Computed values

r2SCAN+rVV10 predicts that WSi2N4/Bi2Se3 bilayer has a binding energy between the layers of 16.1 meV/Å² and an interfacial dipole step ΔV of -0.128 eV.
HSE06 + SOC predicts that Ca2In2S5 [P-3m1, no. 164] has a S_undoped(900 K) with DOS scattering of -916 uV/K.
HSE06 gives Ag2F8Ta [C2/m, no. 12] a theoretical E_g (one spin channel) of 5.23 eV.
r2SCAN+rVV10 gives Na(NH3)2NH2 [C2221] a density-of-states mass of conduction electrons of 0.46 m0, a 300 K effective density of conduction-band states N_C of 7.9e+18 per cm³, a gap to the next-higher conduction band of 3.03 eV, a hole effective mass m_h* of 5.1 m0, a hole density-of-states effective mass of 12 m0 and an effective density of states in the valence band at 300 K of 1.1e+21 per cm³.
r2SCAN + SOC gives Bi5ClSr8 [I-4, no. 82] a spin-orbit-induced spin splitting in the valence band of 0.00 meV, a conduction-band spin splitting of 0.00 meV and a conduction-band spin-splitting coefficient α of 0.12 eV Å.
r2SCAN predicts that GaNa3O8P2 [P-1, no. 2] has a C45 of -1.9 GPa, a C46 of 2.0 GPa and a C56 of -1.1 GPa.
r2SCAN gives Al2InN3 [Cc, no. 9] a phonon free energy F_ph(50 K) of 86 meV atom⁻¹, a phonon free energy F_ph(100 K) of 85 meV atom⁻¹, a phonon free energy F_ph(200 K) of 79 meV atom⁻¹, a phonon free energy F_ph(298 K) of 68 meV atom⁻¹, a phonon free energy F_ph(600 K) of 2 meV atom⁻¹ and a phonon free energy F_ph(1000 K) of -139 meV atom⁻¹.
r2SCAN gives Y3Mg2In [P-3m1] a C11 of 110 GPa, a C12 of 29.6 GPa, a C13 of 15.2 GPa, a C33 of 120 GPa, a C44 of 27.5 GPa and a C14 of 18.6 GPa.
r2SCAN+rVV10 with HSE06 band edges gives Ba on Cs's site in CsCdBr3 [P63/mmc] (in the growth that favours it most) a defect formation energy at the valence band maximum (q = +1) of -1.68 eV, a defect formation energy at the valence band maximum (q = 0) of 1.53 eV and a defect formation energy at the valence band maximum (q = -1) of 5.25 eV.
r2SCAN+rVV10 predicts that Cs3La2Se6Tb [C2/m, no. 12] (remark: 4f levels left out) has a hull distance of 6 meV atom⁻¹ and a mass per unit volume of 5.25 g/cm³.
r2SCAN gives AlRu7 [Fm-3m, no. 225] (+4.5% shear strain between [110] and [001]) a ⟨d_NN⟩ of 2.640 Å, a min. Ru–1NN distance of 2.640 Å and a longest Ru bond length in the first coordination shell of 2.725 Å.
r2SCAN gives Ca2Mg9Sr [R-3m, no. 166] an average QTAIM atomic volume of Sr of 24.0 Å³, an average QTAIM atomic volume of Ca of 18.3 Å³ and an average QTAIM atomic volume of Mg of 30.4 Å³.
r2SCAN+rVV10 predicts that Fm-3m TiN(100)/I-42m Cu2CdSnTe4(001) (remark: this method failed a lab check: work of separation) has a work of separation per unit area of 0.927 J m⁻².
r2SCAN+rVV10 predicts that an I-42d ZnSiAs2(100)/F-43m GaP(100) junction, coincidence cell 2 (remark: not checked against measurements) has a VBO (ZnSiAs2 − GaP) of 0.35 eV and a CBO (ZnSiAs2 − GaP) of -0.09 eV.
r2SCAN+rVV10 gives NbRb3SeTe3 [R3m, no. 160] a theoretical minimum direct energy gap of 1.42 eV and a theoretical band gap with SOC of 1.32 eV.
r2SCAN predicts that a (01-15) slab of C2Ta2Zr [R-3m, no. 166] has a surface energy of 2.23 J m⁻².
r2SCAN predicts that Mg5Rh2 [Ibam, no. 72] has a mean atomic volume of 17.7 Å3/atom. Measurements on Mg5Rh2 (P63/mmc) find a volume of 18.09 Å³/atom (diffraction).
r2SCAN+U gives CoF6Sn [R-3, no. 148] a Bader partial charge averaged over Co sites of 1.60 e, a Bader partial charge averaged over Sn sites of 2.87 e and a Bader partial charge averaged over F sites of -0.75 e.
LDA gives AlAs2Ga4Sb3 [Cm, no. 8] a m_e* of 0.03 m0.
r2SCAN gives Ca3O4Sn [C2/m, no. 12] a net magnetization of 0.00 μ_B/atom.
Eliashberg theory (on r2SCAN's linear response, with PBEsol's spin-orbit correction) gives CsIn3Pb [Cmcm] a γ (r2SCAN, with SOC correction if any) of 3.49 mJ/(mol K²), an anisotropic Migdal–Eliashberg critical temperature T_c (r²SCAN, SOC-corrected where applicable) of 0.0 K, an electron-phonon interaction constant λ of 0.35, a superconducting T_c within the isotropic approximation to Eliashberg theory of 0.0 K, a r2SCAN λ⟨ω²⟩ with spin-orbit correction where applied of 24 meV² and a logarithmic average phonon frequency ω_log in r2SCAN, including any spin-orbit correction of 6.1 meV.
HSE06 predicts that Cu4ZnCdGe2S2Se6 [Cm] (at 1.5 GPa) has a theoretical minimum vertical band gap of 1.151 eV.
r2SCAN gives Sr3RuN3 [Cmcm] a θ_CW of -117 K.
HSE06 gives CaF7HfTl [Cmcm, no. 63] a theoretical minimum direct energy gap of 6.77 eV, a theoretical band gap with SOC of 6.41 eV and a theoretical smallest direct gap including spin–orbit coupling (SOC) of 6.48 eV.